- InAl4Sb5 (Imm2): HSE06 calculated smallest direct gap 1.745 eV
- ZnCaSrP2 (Cmc2_1, no. 36), Sr-site Li: HSE06 (0/-) acceptor level above the valence band 0.02 eV, (0/-) acceptor level below the conduction band 0.98 eV
- NiYO3 (R-3c, no. 167): r2SCAN+U Y-site Vzz 10.1 ×10²¹ V/m², yttrium electric field gradient (EFG) asymmetry parameter 0.00, Ni-site Vzz -0.76 ×10²¹ V/m², nickel electric field gradient (EFG) asymmetry parameter 0.00, Ni quadrupolar coupling magnitude 2.97 MHz, highest nuclear quadrupole resonance frequency of nickel 1.49 MHz
- PtMn2S6 (C2/m, no. 12): r2SCAN+rVV10 V/N 19.1 Å^3/atom
- YTiB4 (P6/mmm): r²SCAN formation energy -0.84 eV atom⁻¹
- Cr5Mo4 (I4/mmm, no. 139): r²SCAN partial DOS of Mo 4d states at EF per eV and Mo atom 0.22, partial DOS of Cr 3d states at EF per eV and Cr atom 0.21
- 2H-WS2 (P63/mmc), N on S's site next to Ta on W's site: HSE06 (remark: shallow levels aren't counted) highest stable charge state q_max 0 e, lowest stable q -2 e
- Ru2Y3Ge4 (C2/m, no. 12): r²SCAN nearest-neighbour Ru–Ge distance 2.42 Å, nearest-neighbour Y–Ge distance 2.94 Å
- Ru5TaY2Si2 (P4/mbm, no. 127): r²SCAN plasma energy 2.51 eV, root-mean-square Fermi velocity 3.54 ×10⁵ m/s, ρ·λ 30.2 ×10⁻¹⁶ Ω m², lowest free-carrier plasma energy 2.30 eV, plasma frequency along the direction where it is highest 2.89 eV, electrical resistivity times electron mean free path (ρ·λ) for transport along the best axis 21.3 ×10⁻¹⁶ Ω m²
- C18H48Ge4Si (R3, no. 146): r2SCAN+rVV10 formation energy -0.16 eV atom⁻¹
- ScPd2Si (Cmcm): r²SCAN nearest-neighbour Pd–Si distance 2.46 Å, nearest-neighbour Sc–Si distance 2.78 Å
- CrZnO4 (Cmcm, no. 63), electrons: HSE06 with spin–orbit coupling peak τ-scaled power factor σS²/τ at room temperature 11 ×10¹⁰ W/(m K² s), peak τ-scaled power factor σS²/τ at 600 K 27 ×10¹⁰ W/(m K² s), peak τ-scaled power factor σS²/τ at 900 K 35 ×10¹⁰ W/(m K² s)
- TlHg2PaCl6 (Fm-3m): r2SCAN+rVV10 number of electrons in occupied 6s states per Tl atom 1.9, Tl 6s-band center vs. VBM (occupied states) -3.57 eV, number of electrons in occupied 6p states per Tl atom 0.7, number of electrons in occupied 5d states per Hg atom 10, Hg 5d-band center vs. VBM (occupied states) -3.63 eV, number of electrons in occupied 6d states per Pa atom 2.5
- RhCoNaF6 (P312, no. 149): PBEsol+U net spin moment 0.33 μB/atom
- gamma-TiH (P4_2/mmc, no. 131): the RPA on a reaction (on r2SCAN's orbitals) RPA H2 release energy 1.42 eV per molecule
- VMnPbCl6 (P-31c, no. 163): r2SCAN with spin–orbit coupling local orbital moment on V for spin quantisation along the c axis -0.035 μB, V orbital moment for magnetization along [1 −1 0] -0.034 μB
- ScHf2Sn (Cmcm): r²SCAN partial DOS of Sc 3d states at EF per eV and Sc atom 0.88, partial DOS of Hf 5d states at EF per eV and Hf atom 0.49, partial DOS of Sn 5s states at EF per eV and Sn atom 0.004, partial DOS of Sn 5p states at EF per eV and Sn atom 0.069
- BaGeF6 (R-3m, no. 166), Ge-site Al: r2SCAN with HSE06 band edges (remark: further charges may be stable) ZPL energy for electron capture by the 0 charge state 5.68 eV, Franck–Condon shift for electron capture at charge 0 2.68 eV, ⟨ħω⟩ (e⁻ capture, initial q = 0) 55 meV, Huang–Rhys factor (lower bound) for electron capture in the 0 charge state 48.5, classical electron capture barrier for charge state 0 0.84 eV, emission maximum assuming radiative electron capture by a center of charge 0 3.00 eV
- Pd4Ti2HfSb4(001) slab (I-42m, no. 121), top layer a half layer of Pd, then Sb and, on the other side, top layer a half layer of Pd, then HfSb2: r²SCAN surface energy averaged over both terminations 1.36 J/m^2, average tensile surface stress (τ11 + τ22)/2 1.4 N/m
- MoMgRbCl6 (P312, no. 149): r2SCAN+U+rVV10 shifted to the HSE06 gap index of refraction at 589 nm for light polarized perpendicular to the c-axis 1.77, refractive index for 589 nm light polarised parallel to the c-axis 1.75
- orthorhombic PtSi (Pnma): the RPA on formation and cohesion (on r2SCAN's orbitals) RPA cohesive energy 5.65 eV atom⁻¹, energy of formation from the elements within the RPA -0.62 eV atom⁻¹ [experiment: formation enthalpy = -120 kJ/mol (298.15 K)]
- V2Ni2BaO8 (R-3, no. 148), 600 K: r2SCAN+U cubic anharmonic force as a percentage of the harmonic force at classical thermal displacements 22, percentage of the inverse lifetime of heat-carrying phonons due to four-phonon collisions 15, tunnelling contribution as a percentage of thermal conductivity 24
- PtIrFe6 (P4/mmm, no. 123): r²SCAN D(EF) 0.52 per eV per atom
- RaMgC2O6 (R-3m, no. 166): r²SCAN convex hull distance ΔE_hull 0.0 meV atom⁻¹, cohesive energy per atom 5.85 eV atom⁻¹, D_calc 4.89 g/cc, formation energy with SOC -2.304 eV atom⁻¹
- FeMg2F6 (P4_2/mnm, no. 136): r2SCAN+U volume magnetization μ0M 0.46 T
- Al4BN4As (R3m, no. 160), 1 GPa: PET-OMAD-S (machine-learned potential) V/N 11.4 Å^3/atom
- Ta2Hg2F11 (C2/c, no. 15): r²SCAN E(VB) − E(VB−1) 1.21 eV
- Sn2Ta(010) slab (Fddd, no. 70), top layer Sn, then Ta2Sn2: r²SCAN out-of-plane displacement of outer tin atoms (positive away from the slab centre) -0.20 Å
- InNi2Sc (Immm, no. 71): SevenNet-0 (machine-learned potential) V/N 15.5 Å^3/atom
- Ga2HfBr4Cl2 (C2/m): r2SCAN+rVV10 conduction-band effective mass along b 0.67 mₑ, effective mass of conduction electrons along a direction inclined 8° to the reciprocal lattice vector a* 1.2 mₑ, electron effective mass along a direction 8° from [001] 2.8 mₑ
- Ca2Zn6Si3 (P31m), neutral Zn-on-Ca antisite, 33-atom cell: PBEsol (remark: doubtful: the cell's symmetry or starting geometry may have kept it from a lower structure) mean radial shift ⟨Δr⟩ of the defect's first neighbours (negative if inward) -0.032 Å, max. displacement of host atoms 0.117 Å
- Ru2GaAl (Fm-3m): r²SCAN elastic tensor component C11 340 GPa, elastic tensor component C12 169 GPa, elastic tensor component C44 134 GPa